Simulation summary

Compound & Symmetry & System & Functional & Result & measured \\
\hline
barite-type KBF$_4$ & - & - & DFT-r2SCAN & cell volume per atom 13 Å^3/atom & volume = 13.97 Å³/atom (diffraction) \\
orthorhombic MoFe$_6$Al$_5$ & Cmmm & - & DFT-r2SCAN & average Mo Bader charge 0.14 e; average Fe Bader charge -1.35 e; average Al Bader charge 1.59 e & - \\
tetragonal Sr$_4$GeS$_5$ & I4 & at 2 GPa & DFT-HSE06 & cell volume per atom 26 Å^3/atom & - \\
monoclinic KPaGeO$_5$ & C2/c & - & DFT-r2SCAN & energy above hull (E$_{hull}$) 14 meV per atom; crystal binding energy relative to isolated atoms 5.96 eV/atom; mass density 5.39 g/cc; E$_{form}$ (SOC) -2.814 eV/atom & - \\
orthorhombic WCr$_3$B$_2$ & Fmm2 & - & DFT-r2SCAN & minimum B–B interatomic distance 2.20 Å; minimum chromium–boron bond distance d$_{min}$ 2.23 Å; minimum tungsten–boron bond distance d$_{min}$ 2.27 Å & - \\
Ni2AuTeO6 & P1 & - & r2SCAN+U & cell volume per atom 12 Å^3/atom & - \\
In3BP4 & Pmm2 & - & QSGW & calculated smallest valence-to-conduction band gap at the same k-point 1.335 eV & - \\
AlB2-type MgB2 & P6/mmm & Na substituting for Mg, 1 in 8 & LDA+SOC & DOS near E$_F$ (about ±0.4 eV) 0.233 states/eV per atom & - \\